Compound	Space group	System	Theory	Remark	Result	measured
Zr2N2Se	P6_3/mmc	N_i, defect formation energy minimized over growth conditions	r²SCAN with HSE06 band edges	-	formation energy with Fermi level in mid gap 4.43 eV	-
mullite-type Ga4Bi2O9	-	-	r²SCAN	-	volume 13.0 Å³ per atom	volume = 11.97 Å³/atom (293 K, diffraction)
Ti3O3N2	Cmcm	-	r²SCAN	-	strongest Raman line 496 cm-1; strongest Raman line percent of area 21; strongest Raman line efficiency 2800 ×10⁻⁹ per cm per sr; total Raman efficiency 13000 ×10⁻⁹ per cm per sr; mean electronic permittivity 7.72	-
BaBi2O4 (barium bismuth oxide)	C2/m	Pb_Bi, 4i site, fractional coordinates 0.1, 0, 0.81, growth regime where this defect forms most readily	r²SCAN+rVV10 with HSE06 band edges	-	formation energy with Fermi level in mid gap 0.47 eV	-
BaSm2PtO5 (barium samarium platinum oxide)	P4/mbm	F_O, 2b site (0, 0, 0.5), under growth conditions most favorable to the defect	r²SCAN with HSE06 band edges	-	formation energy with Fermi level at valence band top (charge +1) -0.99 eV; formation energy with Fermi level at valence band top (charge 0) 1.96 eV; formation energy with Fermi level at valence band top (charge -1) 5.79 eV	-
Ca2NI	P63/mmc	electrons	r²SCAN + spin-orbit coupling	-	Seebeck coefficient at 900 K (doping 1e+18 per cm³) -709 μV/K; Seebeck coefficient at 900 K (doping 1e+19 per cm³) -511 μV/K; Seebeck coefficient at 900 K (doping 1e+20 per cm³) -315 μV/K; Seebeck coefficient at 900 K (doping 1e+21 per cm³) -140 μV/K	-
MnTeS	F-43m	-	r²SCAN + spin-orbit coupling	-	magnetic anisotropy constant 2.77 MJ/m³; magnetic anisotropy energy 1.2 meV per magnetic atom	-
NaNpSe2 (sodium neptunium selenide)	R-3m	-	r²SCAN+rVV10	One compound that might be among its lowest competing phases, Np2Se3 (from the Materials Project, space group I-42d, with 40 atoms in its primitive cell), went uncalculated, so the energy above the hull may be too low	energy above hull 0.0 meV/atom	-
LiAgZnBr4	I-4	-	GGA-PBEsol	-	bulk modulus 15 GPa	-
NaIO2F2	Cmcm	for T = 300 K	r²SCAN	-	cubic forces at classical thermal displacements percent of harmonic 17; four phonon percent of heat carrying phonons scattering 33; tunnelling percent of conductivity 20	-
La3Te4Br	Pnma	-	r²SCAN+rVV10	-	electron effective mass 0.48 electron masses	-
Y2VO8As	I-4m2	-	r²SCAN	signs depend on the cell's orientation	ions' part of the Pockels coefficient (r13) -0.75 pm/V; ions' part of the Pockels coefficient (r51) 0.32 pm/V	-
Cs3CrF7 (cesium chromium fluoride)	Pbam	-	r²SCAN+U	-	magnetic moment 0.18 μB per atom	-
intermetallic Pd4Ag	R-3m	uniaxially strained by -2% along [11-20]	GGA-PBEsol	-	energy relative to the unstrained cell 3.442 meV/atom; uniaxial stress, positive in tension -3.964 GPa	-
CdCu2SiSe3S	Cm	-	r²SCAN + spin-orbit coupling	The undoped crystal's own electrons and holes change the coefficient by 10 μV/K or more up to 10¹⁸ per cm³ at 900 K, and the second set's often at heavier doping and lower temperature too. Those values hang on the gap, and on giving electrons and holes the same relaxation time. r2SCAN usually makes a gap too narrow. HSE06 gives these bands a gap of 1.64 eV	undoped conductivity over relaxation time (best conducting, 600 K) 0.0010 ×10¹⁸ per Ω m s; undoped conductivity over relaxation time (best conducting, 900 K) 0.036 ×10¹⁸ per Ω m s; undoped conductivity over relaxation time (second, 600 K) 0.00094 ×10¹⁸ per Ω m s; undoped conductivity over relaxation time (second, 900 K) 0.035 ×10¹⁸ per Ω m s; undoped conductivity over relaxation time (third, 600 K) 0.00085 ×10¹⁸ per Ω m s; undoped conductivity over relaxation time (third, 900 K) 0.031 ×10¹⁸ per Ω m s	-
SiI4	Pa-3	-	B3LYP	it relaxed far from the starting structure	formation energy -0.47 eV per atom	formation enthalpy = -189.5 kJ/mol, or -0.3928 eV/atom (298 K)
ZrSnTe4	P2/m	sheet, 1 layer	rVV10	-	calculated band gap 0.00 eV	-
C14 Ir2Mg	-	-	r²SCAN	-	calculated band gap 0.00 eV	-
K2MnS2 (potassium manganese sulfide)	Ibam	-	r²SCAN0	-	largest spin moment on one atom 4.485 μB	ordered moment = 2.279 μB (orthorhombic K2MnS2 type, single crystal, for Mn, 4 K, single-crystal neutron diffraction)
Pd3Cu2As (palladium copper arsenide)	Cmmm	-	r²SCAN	-	reflectance (450 nm) 54 %; reflectance (550 nm) 60 %; reflectance (633 nm) 63 %; reflectance (650 nm) 63 %	-
NaAgMoCl6 (sodium silver molybdenum chloride)	P-31c	-	r²SCAN+U	-	calculated band gap 0.69 eV	-
Na2Cs2B10O17	C2/c	-	HSE06, with r²SCAN's spin-orbit correction	-	calculated band gap in the photodiode 6.46 eV	-
BS	Fmm2	-	HSE06+BSE	-	binding energy of the lowest direct exciton 0.361 eV; energy of the lowest bright exciton 3.816 eV; onset of strong absorption (10 per μm) 3.692 eV; reflectance at 589 nm 19.99 %; refractive index at 589 nm 2.617	-
rock-salt YSe	-	uniaxially strained by +1.6% along [001]	SevenNet-l3i5 (machine-learned potential)	-	volume 24.5 Å³ per atom	unstrained YSe (Fm-3m): volume = 23.19 Å³/atom (diffraction)